## D022 TiAl3
r2SCAN meta-GGA results
lowest optical phonon at the zone centre (negative if imaginary): 206.3 cm⁻¹

## BiSbS3 [Cm, No. 8], ultrathin sheet, 1 layer
PBE+D3(BJ) results
cleavage energy: 0.35 J/m2

## ordered IrIn0.2Ga0.8 [P4/mmm, No. 123]
r2SCAN meta-GGA results
density: 15.57 g/cm³
cohesive energy: 5.33 eV/atom
states at Fermi level: 0.28 per eV per atom

## ThTe2I2 [P-1, No. 2]
vdW-DF3-opt2 results
volume: 39.6 Å³/atom
expt.: ThTe2I2 (C2/m): volume = 39.44 Å³/atom (diffraction)

## AlB2-type NbB2 [P6/mmm, No. 191]
r2SCAN meta-GGA results
resistivity from phonons at 300 K (in the basal plane): 9.853 μΩ cm
resistivity from phonons at 300 K (along c): 9.770 μΩ cm
electron-phonon coupling constant λ: 0.800
electrons' mean free path at 300 K: 6.729 nm
expt.: resistivity = 32 μΩ cm (hexagonal), resistivity = 32 μΩ cm (300 K), electron–phonon coupling constant = 0.36 (polycrystal, by McMillan's formula, McMillan formula from calorimetric Tc and Debye temperature)

## Sr3PbS4 (strontium lead sulfide) [I4/mmm, No. 139]
r2SCAN meta-GGA results
energy of formation: -2.02 eV/atom

## intermetallic CaRh2Sn [Fm-3m, No. 225]
PBEsol with the coupling to phonons results
Sommerfeld coefficient γ: 2.34 mJ/(mol K²)

## delafossite YCuO2 [R-3m, No. 166]
HSE06 hybrid DFT results
theoretical least direct gap: 4.01 eV

## Ba3RuN3 (barium ruthenium nitride) [P6_3/m, No. 176]
r²SCAN+rVV10 results
volume: 22.8 Å³/atom

## GdAs [Fm-3m]
r²SCAN+rVV10 results
energy of formation: -1.76 eV/atom
expt.: formation enthalpy = -74.4 kcal/mol (NaCl structure)

## TlScTe2 (thallium scandium telluride) [I4/mcm, No. 140]
r²SCAN+rVV10 results
volume: 33.4 Å³/atom

## Li2PdGe2 (lithium palladium germanide) [I4_1/amd, No. 141]
r2SCAN meta-GGA results
net moment: 0.00 μB/atom